Simulation summary

Nb2CrO6 (P4_2/mnm, No. 136) by r2SCAN+U → phonon contribution to the entropy (T = 50 K) 6.3 J/(mol K), phonon contribution to the entropy (T = 100 K) 30.6 J/(mol K), phonon contribution to the entropy (T = 200 K) 95.4 J/(mol K), phonon contribution to the entropy (T = 298 K) 155.7 J/(mol K), phonon contribution to the entropy (T = 600 K) 290.7 J/(mol K), phonon contribution to the entropy (T = 1000 K) 399.6 J/(mol K)
MoNiAs (P-62m) by r2SCAN meta-GGA → energy above the convex hull 47 meV per atom, cohesive energy of the solid 4.59 eV/atom, N(E_F) 0.82 per eV per atom, Sommerfeld constant without mass enhancement 5.82 mJ/(mol K²), crystal density 9.51 g/cm³
RbTe (Pbam) by r2SCAN meta-GGA → lowest zone-centre optic mode frequency (negative when imaginary) 26.49 cm^-1, directionally averaged linear coefficient of thermal expansion (CTE) at 300 K 38.78 ×10⁻⁶ K⁻¹, mean Gruneisen parameter ⟨γ⟩ (300 K) 1.635, isobaric heat capacity at 300 K 52.12 J/(mol K), 298.15 K entropy 108.12 J/(mol K)
AuPtPdMg (Pmmm, No. 47) by r2SCAN meta-GGA → energy above the convex hull 29 meV per atom, cohesive energy of the solid 4.28 eV/atom, N(E_F) 0.51 per eV per atom, Sommerfeld constant without mass enhancement 4.80 mJ/(mol K²), crystal density 13.75 g/cm³, spin-orbit-corrected formation energy per atom -0.544 eV/atom
NiNa2O2 (Cmc2_1, No. 36) by r2SCAN+U → phonon contribution to the entropy (T = 50 K) 4.5 J/(mol K), phonon contribution to the entropy (T = 100 K) 23.0 J/(mol K), phonon contribution to the entropy (T = 200 K) 67.5 J/(mol K), phonon contribution to the entropy (T = 298 K) 104.5 J/(mol K), phonon contribution to the entropy (T = 600 K) 182.0 J/(mol K), phonon contribution to the entropy (T = 1000 K) 243.0 J/(mol K)
La5Sb4Te (Immm) by r2SCAN+rVV10, harmonic → phonon cutoff frequency from r2SCAN 147 cm^-1, harmonic vibrational entropy at 298 K from r2SCAN 435 J/(mol K), r2SCAN imaginary soft-mode frequency (most negative value, 0 if none) 0 cm^-1, single-axis r.m.s. atomic displacement √⟨u²⟩ of Te at T = 0 K (r2SCAN meta-GGA) 0.0383 angstrom, average vibrational frequency of Te (r2SCAN) 101 cm^-1, tellurium mean force constant ⟨F⟩ calculated with r2SCAN 82 N/m
MoW5N6 (P-62m, No. 189) by PBEsol+DMFT → Sommerfeld coefficient γ 14.77 mJ/(mol K²)
V2CrSr3O9 (P-3m1, No. 164) by r2SCAN+U → energy above the convex hull 40 meV per atom, N(E_F) 0.19 per eV per atom, Sommerfeld constant without mass enhancement 6.6 mJ/(mol K²), crystal density 5.48 g/cm³
Rb8O2Cl3 (C2/m) by r2SCAN+rVV10 → energy above the convex hull 82 meV per atom, cohesive energy of the solid 2.75 eV/atom, N(E_F) 0.12 per eV per atom, Sommerfeld constant without mass enhancement 3.5 mJ/(mol K²), crystal density 2.68 g/cm³
Ni2AuIn2 (P4/mbm) by r2SCAN meta-GGA → energy above the convex hull 73 meV per atom, cohesive energy of the solid 3.63 eV/atom, N(E_F) 0.51 per eV per atom, Sommerfeld constant without mass enhancement 6.05 mJ/(mol K²), crystal density 11.28 g/cm³, spin-orbit-corrected formation energy per atom -0.130 eV/atom
ordered Hg0.5Zn0.5S (P3m1, No. 156) by PET-OMAD-S (machine-learned potential) → 298.15 K entropy 74.08 J/(mol K)
MoSc4Si3 (I4/mcm, No. 140) by r2SCAN meta-GGA → energy above the convex hull 15 meV per atom, cohesive energy of the solid 5.22 eV/atom, N(E_F) 0.70 per eV per atom, Sommerfeld constant without mass enhancement 13.20 mJ/(mol K²), crystal density 4.20 g/cm³
IrBiYSe5 (P2_1/m, No. 11) by PET-MAD, harmonic, at constant volume, on a structure that the potential relaxed and DFT didn't → lattice specific heat C_v at 298 K (harmonic phonons, ML potential) 191.2 J/(mol K)
La4GeTe3 (I4/mmm) by r2SCAN+rVV10 → energy above the convex hull 23 meV per atom, cohesive energy of the solid 5.25 eV/atom, N(E_F) 0.44 per eV per atom, Sommerfeld constant without mass enhancement 8.24 mJ/(mol K²), crystal density 6.34 g/cm³, spin-orbit-corrected formation energy per atom -1.684 eV/atom
Ir6FeTi (P4/mmm, No. 123) by r2SCAN meta-GGA → energy above the convex hull 19 meV per atom, cohesive energy of the solid 6.94 eV/atom, N(E_F) 0.73 per eV per atom, Sommerfeld constant without mass enhancement 13.76 mJ/(mol K²), crystal density 18.56 g/cm³, spin-orbit-corrected formation energy per atom -0.431 eV/atom
V6CSb (R-3, No. 148) by PBEsol+DMFT → Sommerfeld coefficient γ 29.424 mJ/(mol K²)
La6Ag2O (P21/c) by r2SCAN meta-GGA → energy above the convex hull 47 meV per atom, cohesive energy of the solid 4.33 eV/atom, N(E_F) 0.85 per eV per atom, Sommerfeld constant without mass enhancement 17.91 mJ/(mol K²), crystal density 6.60 g/cm³
Cu2CdO4 (I41/a) by r2SCAN meta-GGA → isochoric heat capacity C_V at T = 50 K 21.0 J/(mol K), isochoric heat capacity C_V at T = 100 K 55.3 J/(mol K), isochoric heat capacity C_V at T = 200 K 105.0 J/(mol K), isochoric heat capacity C_V at T = 298 K 132.3 J/(mol K), isochoric heat capacity C_V at T = 600 K 161.7 J/(mol K), isochoric heat capacity C_V at T = 1000 K 169.4 J/(mol K)
In2ZnAg2S5 (Cm, No. 8) by r2SCAN meta-GGA → phonon contribution to the entropy (T = 50 K) 67 J/(mol K), phonon contribution to the entropy (T = 100 K) 148 J/(mol K), phonon contribution to the entropy (T = 200 K) 274 J/(mol K), phonon contribution to the entropy (T = 298 K) 363 J/(mol K), phonon contribution to the entropy (T = 600 K) 529 J/(mol K), phonon contribution to the entropy (T = 1000 K) 655 J/(mol K)
VFeNaTe3 (P2_1/m, No. 11) by r2SCAN meta-GGA → energy above the convex hull 26 meV per atom, cohesive energy of the solid 3.42 eV/atom, N(E_F) 0.30 per eV per atom, Sommerfeld constant without mass enhancement 4.32 mJ/(mol K²), crystal density 5.48 g/cm³, spin-orbit-corrected formation energy per atom -0.546 eV/atom
CaGeF6 (R-3, No. 148) by r2SCAN meta-GGA → isochoric heat capacity C_V at T = 50 K 36.0 J/(mol K), isochoric heat capacity C_V at T = 100 K 76.8 J/(mol K), isochoric heat capacity C_V at T = 200 K 133.6 J/(mol K), isochoric heat capacity C_V at T = 298 K 160.8 J/(mol K), isochoric heat capacity C_V at T = 600 K 188.0 J/(mol K), isochoric heat capacity C_V at T = 1000 K 195.2 J/(mol K)
PtMg (P4/mmm, No. 123) by r2SCAN meta-GGA → energy above the convex hull 23 meV per atom, cohesive energy of the solid 4.58 eV/atom, N(E_F) 0.28 per eV per atom, Sommerfeld constant without mass enhancement 1.34 mJ/(mol K²), crystal density 11.78 g/cm³, spin-orbit-corrected formation energy per atom -0.847 eV/atom [expt.: PtMg (P213): formation enthalpy -157 kJ/mol (at 298 K, by solution calorimetry)]
PtRhMnTa (Pmmm, No. 47) by r2SCAN meta-GGA → energy above the convex hull 41 meV per atom, cohesive energy of the solid 6.18 eV/atom, N(E_F) 0.50 per eV per atom, Sommerfeld constant without mass enhancement 4.72 mJ/(mol K²), crystal density 14.95 g/cm³, spin-orbit-corrected formation energy per atom -0.602 eV/atom
Co7Mn4As6 (Im-3m, No. 229) by r2SCAN meta-GGA → energy above the convex hull 43 meV per atom, cohesive energy of the solid 3.96 eV/atom, N(E_F) 0.25 per eV per atom, Sommerfeld constant without mass enhancement 10.2 mJ/(mol K²), crystal density 7.85 g/cm³
HfPd8Ga2 (C2/m) by r2SCAN meta-GGA → energy above the convex hull 77 meV per atom, cohesive energy of the solid 4.69 eV/atom, N(E_F) 0.43 per eV per atom, Sommerfeld constant without mass enhancement 11.2 mJ/(mol K²), crystal density 11.59 g/cm³, spin-orbit-corrected formation energy per atom -0.610 eV/atom
PdMg2O4 (Imma, No. 74) by r2SCAN meta-GGA → phonon contribution to the entropy (T = 50 K) 2.8 J/(mol K), phonon contribution to the entropy (T = 100 K) 16.1 J/(mol K), phonon contribution to the entropy (T = 200 K) 58.1 J/(mol K), phonon contribution to the entropy (T = 298 K) 102.2 J/(mol K), phonon contribution to the entropy (T = 600 K) 203.7 J/(mol K), phonon contribution to the entropy (T = 1000 K) 287.7 J/(mol K)
GaZnTi2 (P4/mmm, No. 123) by PBEsol+DMFT at 600 K with a fixed double counting → magnetic-ion character at the poorer band edge in DMFT, set to 0 if gapless or if a wide band determines the gap 0.00 %, electronic heat capacity coefficient by DMFT 13.44 mJ/(mol K²)
a-In0.12Ge0.23Se0.65 by r2SCAN+rVV10 (remark: a learned potential made the glass) → phonon entropy S_ph (T = 300 K) 4.86 k_B per atom, zero-point vibrational energy 27.3 meV per atom
Pt4Y (Imma, No. 74) by r2SCAN meta-GGA → energy above the convex hull 37 meV per atom, cohesive energy of the solid 6.20 eV/atom, N(E_F) 0.64 per eV per atom, Sommerfeld constant without mass enhancement 7.55 mJ/(mol K²), crystal density 16.84 g/cm³, spin-orbit-corrected formation energy per atom -0.792 eV/atom
ordered Mg0.5Zn0.5S (P3m1, No. 156) by r2SCAN meta-GGA → phonon contribution to the entropy (T = 50 K) 5.0 J/(mol K), phonon contribution to the entropy (T = 100 K) 16.4 J/(mol K), phonon contribution to the entropy (T = 200 K) 38.2 J/(mol K), phonon contribution to the entropy (T = 298 K) 55.0 J/(mol K), phonon contribution to the entropy (T = 600 K) 87.6 J/(mol K), phonon contribution to the entropy (T = 1000 K) 112.6 J/(mol K)
Ag3SbTe4 (C2/m) by r2SCAN+rVV10 → energy above the convex hull 22 meV per atom, cohesive energy of the solid 2.86 eV/atom, N(E_F) 0.40 per eV per atom, Sommerfeld constant without mass enhancement 7.52 mJ/(mol K²), crystal density 7.58 g/cm³, spin-orbit-corrected formation energy per atom -0.060 eV/atom
Cr3Si-type AlNb3 by PBEsol+DMFT → Sommerfeld coefficient γ 19.204 mJ/(mol K²) [expt.: Sommerfeld coefficient 36 mJ/(mol K²) (A15)]